| formula | space group | theory | result | measured |
|---|---|---|---|---|
| HfZr2Ir2In3 | Amm2 | r2SCAN | energy above hull 0.0 meV/atom; cohesive energy 5.62 eV/atom; states at Fermi level 0.32 per eV per atom; unenhanced Sommerfeld coefficient 6.00 mJ/(mol K²); density 11.3 g/cm³; formation energy with spin-orbit coupling -0.718 eV/atom | - |
| Pd3B | P6322, no. 182 | r2SCAN | energy above hull 14 meV/atom; cohesive energy 4.87 eV/atom; states at Fermi level 0.34 per eV per atom; unenhanced Sommerfeld coefficient 3.24 mJ/(mol K²); density 10.33 g/cm³ | Pd3B (Pnma): density 10.925 g/cm³ (X-ray) |
| V4C2As | Pnma, no. 62 | r2SCAN | energy above hull 42 meV/atom; cohesive energy 5.85 eV/atom; states at Fermi level 0.53 per eV per atom; unenhanced Sommerfeld coefficient 8.82 mJ/(mol K²); density 6.44 g/cm³ | - |
| Nb3VW4 | P4/mmm, no. 123 | r2SCAN | energy above hull 49 meV/atom; cohesive energy 7.00 eV/atom; states at Fermi level 0.65 per eV per atom; unenhanced Sommerfeld coefficient 12.32 mJ/(mol K²); density 13.62 g/cm³; formation energy with spin-orbit coupling -0.012 eV/atom | - |
| Ta5NiRu6 | Immm, no. 71 | r2SCAN | energy above hull 45 meV/atom; cohesive energy 7.21 eV/atom; states at Fermi level 0.52 per eV per atom; unenhanced Sommerfeld coefficient 14.6 mJ/(mol K²); density 14.28 g/cm³; formation energy with spin-orbit coupling -0.371 eV/atom | - |
| CaLa2Cu | P4mm, no. 99 | r2SCAN | energy above hull 77 meV/atom; cohesive energy 3.47 eV/atom; states at Fermi level 1.04 per eV per atom; unenhanced Sommerfeld coefficient 9.84 mJ/(mol K²); density 5.10 g/cm³ | - |
| MnRuRhSb | F-43m, no. 216 | r2SCAN | energy above hull 16 meV/atom; cohesive energy 4.75 eV/atom; states at Fermi level 0.36 per eV per atom; unenhanced Sommerfeld coefficient 3.40 mJ/(mol K²); density 10.41 g/cm³; formation energy with spin-orbit coupling -0.364 eV/atom | - |
| Ag2SnSbS4 | Pmn21, no. 31 | r²SCAN+rVV10 | energy above hull 93 meV/atom; cohesive energy 3.35 eV/atom; states at Fermi level 0.43 per eV per atom; unenhanced Sommerfeld coefficient 8.00 mJ/(mol K²); density 5.82 g/cm³; formation energy with spin-orbit coupling -0.227 eV/atom | - |
| Ba3Au2Al7 | R-3m, no. 166 | r2SCAN | energy above hull 101 meV/atom; cohesive energy 3.56 eV/atom; states at Fermi level 0.46 per eV per atom; unenhanced Sommerfeld coefficient 13.0 mJ/(mol K²); density 5.84 g/cm³; formation energy with spin-orbit coupling -0.392 eV/atom | - |
| Y3RhSn2 | Pnma | r2SCAN | energy above hull 0.0 meV/atom; cohesive energy 4.96 eV/atom; states at Fermi level 0.40 per eV per atom; unenhanced Sommerfeld coefficient 5.64 mJ/(mol K²); density 6.43 g/cm³; formation energy with spin-orbit coupling -0.906 eV/atom | - |
| Ta4Pd3Te16 | C2/m, no. 12 | r²SCAN+rVV10 | energy above hull 0.0 meV/atom; cohesive energy 4.15 eV/atom; states at Fermi level 0.38 per eV per atom; unenhanced Sommerfeld coefficient 20.5 mJ/(mol K²); density 8.18 g/cm³; formation energy with spin-orbit coupling -0.375 eV/atom | Sommerfeld coefficient 42.8 mJ/(mol K²) (from 4.5 to 7 K, from the heat capacity, on a dozen single crystals) |
| Pd8GaSe2 | P-1, no. 2 | r2SCAN | energy above hull 47 meV/atom; cohesive energy 3.99 eV/atom; states at Fermi level 0.45 per eV per atom; unenhanced Sommerfeld coefficient 11.6 mJ/(mol K²); density 10.38 g/cm³ | - |
| Ti3Zn2O | P4132 | r2SCAN | energy above hull 0.0 meV/atom; cohesive energy 4.46 eV/atom; states at Fermi level 0.65 per eV per atom; unenhanced Sommerfeld coefficient 9.24 mJ/(mol K²); density 6.11 g/cm³ | - |
| ordered YIn0.8Ga0.2 | P4/mmm, no. 123 | r2SCAN | energy above hull 42 meV/atom; cohesive energy 3.91 eV/atom; states at Fermi level 0.45 per eV per atom; unenhanced Sommerfeld coefficient 2.12 mJ/(mol K²); density 6.29 g/cm³ | - |
| CoInSn3 | C2/m, no. 12 | r2SCAN | energy above hull 130 meV/atom; cohesive energy 3.25 eV/atom; states at Fermi level 0.41 per eV per atom; unenhanced Sommerfeld coefficient 4.80 mJ/(mol K²); density 7.89 g/cm³; formation energy with spin-orbit coupling 0.129 eV/atom | - |
| ScMgNi2 | P4/mmm, no. 123 | r2SCAN | energy above hull 74 meV/atom; cohesive energy 4.05 eV/atom; states at Fermi level 0.57 per eV per atom; unenhanced Sommerfeld coefficient 5.40 mJ/(mol K²); density 5.26 g/cm³ | - |
| Ti5TaCo4 | P4/mmm, no. 123 | r2SCAN | energy above hull 17 meV/atom; cohesive energy 5.34 eV/atom; states at Fermi level 0.68 per eV per atom; unenhanced Sommerfeld coefficient 16.0 mJ/(mol K²); density 7.68 g/cm³; formation energy with spin-orbit coupling -0.313 eV/atom | - |
| Sc6Mg5Tl | Cmmm, no. 65 | r2SCAN | energy above hull 4 meV/atom; cohesive energy 3.02 eV/atom; states at Fermi level 0.79 per eV per atom; unenhanced Sommerfeld coefficient 22.4 mJ/(mol K²); density 3.58 g/cm³; formation energy with spin-orbit coupling -0.126 eV/atom | - |
| Ni6Cu2Ga | P42/mnm | r2SCAN | energy above hull 58 meV/atom; cohesive energy 4.35 eV/atom; states at Fermi level 0.86 per eV per atom; unenhanced Sommerfeld coefficient 18.36 mJ/(mol K²); density 9.26 g/cm³ | - |
| WRh2Pt4 | C2/m, no. 12 | r2SCAN | energy above hull 25 meV/atom; cohesive energy 6.16 eV/atom; states at Fermi level 0.77 per eV per atom; unenhanced Sommerfeld coefficient 12.74 mJ/(mol K²); density 18.73 g/cm³; formation energy with spin-orbit coupling -0.212 eV/atom | - |
| LaRhPdAs2 | P4/nmm, no. 129 | r2SCAN | energy above hull 0.0 meV/atom; cohesive energy 4.92 eV/atom; states at Fermi level 0.39 per eV per atom; unenhanced Sommerfeld coefficient 4.65 mJ/(mol K²); density 8.65 g/cm³ | - |
| LaPd3Ga4 | P4/mmm, no. 123 | r2SCAN | energy above hull 101 meV/atom; cohesive energy 4.13 eV/atom; states at Fermi level 0.48 per eV per atom; unenhanced Sommerfeld coefficient 8.96 mJ/(mol K²); density 8.10 g/cm³ | - |
| Fe2Ni5 | C2/c | r2SCAN | energy above hull 74 meV/atom; cohesive energy 4.71 eV/atom; states at Fermi level 0.88 per eV per atom; unenhanced Sommerfeld coefficient 14.49 mJ/(mol K²); density 8.79 g/cm³ | - |
| CaPt2Ge3 | C2/m, no. 12 | r2SCAN | energy above hull 111 meV/atom; cohesive energy 4.78 eV/atom; states at Fermi level 0.32 per eV per atom; unenhanced Sommerfeld coefficient 4.56 mJ/(mol K²); density 9.60 g/cm³; formation energy with spin-orbit coupling -0.577 eV/atom | - |